Simulation summary

ZrPt6Cu5 [Cmmm] by r²SCAN => interband ε2 (0.5 eV) 72, interband ε2 (0.75 eV) 47, interband ε2 (1 eV) 38, interband ε2 (1.25 eV) 30, interband ε2 (1.5 eV) 27, interband ε2 (2 eV) 20
Cs2UNp2S6 [C2/m] by r²SCAN+rVV10 => energy above hull 2 meV/atom, cohesive energy 5.17 eV/atom, density 5.45 g/cm³, formation energy with spin-orbit coupling -1.875 eV/atom
Hf5Cu3 [P4/mmm] by r²SCAN => log moment slope with log volume -2.21, hydrostatic bulk modulus 127 GPa
TlTaS3 [Pnma], r²SCAN-relaxed geometry by HSE => calculated band gap 1.10 eV; vs experiment: band gap = 0.78 eV (chain structure of edge-sharing double octahedra, powder, optical measurement)
SnAt2 [P6_3mc] by r²SCAN shifted to the HSE06 gap + spin-orbit coupling => refractive index at long wavelengths 3.21, electronic permittivity 10.3, refractive index at 589 nm 3.99, birefringence at long wavelengths 0.217, birefringence at 589 nm 0.491, onset of direct absorption at 1 per μm 1.11 eV
melt-quenched amorphous Si-Al-Y-O-N (cation ratio Si:Al:Y = 54:24:22, N/(N+O) = 0.18) by r²SCAN+rVV10 (remark: a learned potential made the glass) => mean Born charge (Al) 2.74 e, mean Born charge (N) -2.19 e, mean Born charge (O) -1.90 e, mean Born charge (Si) 3.17 e, mean Born charge (Y) 3.59 e
Cu2CdO4 [I4_1/a] by r²SCAN + spin-orbit coupling (remark: The undoped crystal's own electrons and holes change the coefficient by 10 μV/K or more up to 10¹⁹ per cm³ at 600 K and up to 10²⁰ at 900 K, and the second set's often at heavier doping and lower temperature too. Those values, of which some even have their sign reversed, hang on the gap, and on giving electrons and holes the same relaxation time. r2SCAN usually makes a gap too narrow. HSE06 gives these bands a gap of 1.76 eV) => undoped conductivity over relaxation time (a, 300 K) 3.6e-05 ×10¹⁸ per Ω m s, undoped conductivity over relaxation time (a, 600 K) 0.032 ×10¹⁸ per Ω m s, undoped conductivity over relaxation time (a, 900 K) 0.38 ×10¹⁸ per Ω m s, undoped conductivity over relaxation time (c, 300 K) 2.6e-05 ×10¹⁸ per Ω m s, undoped conductivity over relaxation time (c, 600 K) 0.022 ×10¹⁸ per Ω m s, undoped conductivity over relaxation time (c, 900 K) 0.26 ×10¹⁸ per Ω m s
Sc2Te3 [P2_1/m] by r²SCAN and r²SCAN+rVV10 => electronic permittivity 11.0, ionic permittivity 8.11, refractive index 3.32, birefringence 0.372, reflectance below the gap 0.288, electronic polarisability 27.5 Å³ per formula unit